DFT results

CdKPS4 (I-4) by r²SCAN+rVV10 → average electron effective mass 0.67 m0
ordered In0.5Al0.5N (R3m), (0001) biaxial strain, ε∥ = +1.6%, ε⊥ = 0 by r²SCAN → average electron effective mass 0.15 m0
ZB GaAs, at 6 GPa by GGA-PBEsol → average electron effective mass 0.05 m0; vs lab value: GaAs (zinc blende, F-43m) at ambient pressure: electron mass 0.067 m_e (literature value)
Zn2Cd3S3Se2 (R3m) by r²SCAN → average electron effective mass 0.14 m0
HfO2 (P42/nmc), biaxial ε∥ = -2.4%, (100) plane by GLLB-SC → average electron effective mass 0.92 m0
AlBAs2 (P-4m2) by LDA (remark: doubtful) → average electron effective mass 0.44 m0
Sn3GeSi2N8 (Pm), biaxial ε∥ = +1.2%, (001) plane by GGA-PBEsol → average electron effective mass 0.23 m0
In3ScO6 (R3) by r²SCAN → average electron effective mass 0.30 m0
ordered Mg0.5Zn0.5Te (P-4m2), biaxial ε∥ = -0.5%, (001) plane by GGA-PBEsol → average electron effective mass 0.13 m0
normal spinel SnMg2O4 (Fd-3m) by GGA-PBE → average electron effective mass 0.24 m0
zinc-blende ZnS (F-43m), biaxial ε∥ = +3%, (001) plane by WC → average electron effective mass 0.16 m0; vs lab value: unstrained ZnS (F-43m): electron mass 0.2 m_e (infrared cyclotron resonance in pulsed fields)
AlInO3 (R3m) by WC → average electron effective mass 0.26 m0
B3P2Sb (I-4m2) by GGA-PBEsol (remark: doubtful) → average electron effective mass 0.33 m0
InBN2 (P-4m2) by GGA-PBEsol → average electron effective mass 0.16 m0
HgBeS2 (P-4m2) by GGA-PBE → average electron effective mass 0.17 m0
BiNaF4 (R-3m) by LDA (remark: doubtful) → average electron effective mass 1.38 m0